Sr₂BaO₃ in P3̄m1 / r²SCAN+SOC / band gap E_g including spin-orbit coupling (r2SCAN) 3.14 eV
InPS₄ in P2₁/c / r²SCAN+SOC / band gap E_g including spin-orbit coupling (r2SCAN) 2.19 eV [observed: InPS4 (I-4): band gap 3.44 eV]